Calculated properties

## RaTiO3 [Pm-3m]
PET-MAD-S 1.6 (machine-learned potential) results
volume: 13 Å³/atom

## Mn3Cu4Ge2 [P-62m, no. 189]
r2SCAN meta-GGA results
reflectance (450 nm): 50 %
reflectance (550 nm): 54 %
reflectance (633 nm): 57 %
reflectance (650 nm): 58 %

## Ca2CoTiO6 [P2_1/c, no. 14]
r²SCAN+U results
field gradient Vzz (Ca): -2.03 ×10²¹ V/m²
field gradient's asymmetry (Ca): 0.79
quadrupole coupling size (Ca): 2.01 MHz
highest NQR line (Ca): 0.402 MHz
field gradient Vzz (Co): 13.3 ×10²¹ V/m²
field gradient's asymmetry (Co): 0.27

## BaS2 [C2/c, no. 15]
HSEsol results
volume: 29 Å³/atom
expt.: volume 29.04 Å³/atom (diffraction)

## NaxAg1−xNbO3 (x = 0.5)/CaSnxTi1−xO3 (x = 0.5) heterojunction, (001) orientation, at the in-plane lattice constant of SrTiO3
a dielectric-dependent hybrid + spin-orbit coupling results
remark: this method failed a lab check: barrier for electrons
electron barrier from the first layer into the second: 1.647 eV

## C18H10Cl2O2S2 [P-1], at 2 GPa
DFT-LDA results
calculated smallest direct gap: 1.172 eV
expt.: C18H10Cl2O2S2 (P-1) at ambient pressure: optical gap 2.08 eV (295 K, optical spectroscopy)

## SrNbO2N [Ima2, no. 46], free holes
r²SCAN + spin-orbit coupling results
Seebeck coefficient at 300 K (doping 1e+18 per cm³): 677 μV/K
Seebeck coefficient at 300 K (doping 1e+19 per cm³): 479 μV/K
Seebeck coefficient at 300 K (doping 1e+20 per cm³): 284 μV/K
Seebeck coefficient at 300 K (doping 1e+21 per cm³): 108 μV/K

## Sr2YSbO6 [P21/c], Mn on Sb's site
r²SCAN with HSE06 band edges results
transition level above valence band (0/-1): 1.26 eV
transition level below conduction band (0/-1): 4.51 eV
transition level above valence band (-1/-2): 4.27 eV
transition level below conduction band (-1/-2): 1.50 eV
transition level above valence band (-2/-3): 4.98 eV
transition level below conduction band (-2/-3): 0.79 eV

## C11H10Cl2CuIN2S2 [P-1, no. 2]
r²SCAN+rVV10 results
nearest neighbours (H–C): 1.08 Å
nearest neighbours (N–C): 1.34 Å
nearest neighbours (C–C): 1.38 Å
nearest neighbours (C–Cl): 1.77 Å
nearest neighbours (C–S): 1.77 Å
nearest neighbours (N–Cu): 2.02 Å

## Ba2Sr8Zn [C2/m, no. 12]
r2SCAN meta-GGA results
volume: 54 Å³/atom

## MoAl [Cm, no. 8]
r2SCAN meta-GGA results
calculated band gap: 0.0 eV

## Ba(OH)I [Pnma], F on O's site
r²SCAN+rVV10 with HSE06 band edges results
zero phonon line (hole capture at charge -1): 2.69 eV
relaxation energy (hole capture at charge -1): 1.07 eV
mean phonon energy (hole capture at charge -1): 23 meV
lower bound on the Huang Rhys factor (hole capture at charge -1): 46.4
classical barrier to nonradiative capture (hole capture at charge -1): 0.61 eV
emission peak if radiative (hole capture at charge -1): 1.61 eV

## RhPtAl2 [P4/mmm]
r2SCAN meta-GGA results
absorption of a small sphere in water (400 to 700 nm): 24 μm²/μm³
absorption of a small sphere in water (700 to 1350 nm): 5.8 μm²/μm³

## Sr2NiO3 [P42/mmc], (110) surface, no spin
r2SCAN meta-GGA results
surface energy: 1.1 J/m2

## ThOsH6 [R-3m, no. 166]
r2SCAN meta-GGA results
field gradient Vzz (Th): 14.5 ×10²¹ V/m²
field gradient's asymmetry (Th): 0.00
quadrupole coupling size (Th): 1090 MHz
highest NQR line (Th): 327 MHz
field gradient Vzz (H): 1.11 ×10²¹ V/m²
field gradient's asymmetry (H): 0.37

## Pt3Au2 [R-3m, no. 166]
r2SCAN meta-GGA results
shear modulus: 43.0 GPa
Young's modulus: 121 GPa
Poisson ratio: 0.41
density: 20.2 g/cm³
hydrostatic bulk modulus: 220 GPa
universal anisotropy index: 1.6

## wurtzite GaN [P63mc], As on N's site next to interstitial H
HSE06 hybrid DFT results
metastable transition level above valence band (0/-1): 2.02 eV
metastable transition level below conduction band (0/-1): 1.17 eV

## orthorhombic MnGeN2
Meep, on r²SCAN with the gap of HSE06 results
wire-grid extinction ratio at 193 nm: 25.1 dB
wire-grid transmittance at 193 nm: 31 %

## La2MgPt3P4 [P-4m2, no. 115]
r2SCAN meta-GGA results
electrons per atom (filled shells, La 5d): 2.2
band centre from the Fermi level (filled shells, La 5d): -3.73 eV
electrons per atom (filled shells, La 4f): 0.2
band centre from the Fermi level (filled shells, La 4f): -2.23 eV
electrons per atom (filled shells, Pt 5d): 8.8
band centre from the Fermi level (filled shells, Pt 5d): -4.52 eV

## LaMgNiZn2 [Imm2, no. 44]
r2SCAN meta-GGA results
resistivity times mean free path along worst axis: 12.4 ×10⁻¹⁶ Ω m²

## CaPd2P4 [I4/mmm], on the lattice of BaPd2P4
PET-OMat-S (machine-learned potential) results
lowest optical phonon at the zone centre (negative if imaginary): 53.76 cm⁻¹

## HfS [I4_1md, no. 109], (001) biaxial strain, ε = -2%
DFT (PBEsol) results
volume: 16 Å³/atom

## Sr2ZnIn4Ga3 [P-4m2]
r2SCAN meta-GGA results
width of hyperbolic range: 0.07 eV
mean interband ε2 from 800 to 2500 nm: 24

## Bi2Al4O9(001) (Pbam) on top of barium titanate (100) (P4mm), coincidence cell 2
r²SCAN+rVV10 results
work of separation: 0.969 J/m²
shortest distance across: 2.01 Å
interface dipole: -1.10 eV